We ran r2SCAN on rhombohedral NaCuZnF6 (R-3) and found that its mean atomic volume is 11.9 Å^3/atom.
We ran r2SCAN on tetragonal SrGaN (P4/nmm) and found that its mean atomic volume is 18.7 Å^3/atom.
When rhombohedral NaGeI3 (R3c) is calculated with r2SCAN+rVV10, the mean atomic volume is 36.3 Å^3/atom.
When tetragonal MgHgS2 (P-4m2) (+1% biaxial strain in the (001) plane) is calculated with PBE+D3, the mean atomic volume is 24.3 Å^3/atom.
We ran r2SCAN on monoclinic Pb2(C2O4)Br2 (C2/m) and found that its mean atomic volume is 17.9 Å^3/atom.
We ran SevenNet-l3i5 (machine-learned potential) on tetragonal Ge3Si (P-4m2) (+4.5% uniaxial strain along [001]) and found that its mean atomic volume is 23.2 Å^3/atom.
We ran PBE on RhO2 (P42/mnm) and found that its mean atomic volume is 10.8 Å^3/atom.
When MgZnGa6 (Fm-3m) is calculated with r2SCAN, the mean atomic volume is 17.4 Å^3/atom.
When cubic LiPdPtZn (F-43m) is calculated with r2SCAN, the mean atomic volume is 13.4 Å^3/atom.
We ran r2SCAN+rVV10 on hexagonal La5Pb3I (P6_3/mcm) and found that its mean atomic volume is 33.1 Å^3/atom. In experiments on it, the volume is 31.68 Å³/atom (293 K, diffraction).
We ran r2SCAN on YSi2 (R-3m) and found that its mean atomic volume is 21.0 Å^3/atom. As measured, YSi2 (P6/mmm) has a volume of 17.53 Å³/atom (diffraction).
When triclinic Li2MnF5 (P-1) is calculated with r2SCAN+rVV10, the mean atomic volume is 10.0 Å^3/atom. Experiment gives Li2MnF5 (C2/c) a volume of 10.62 Å³/atom (diffraction).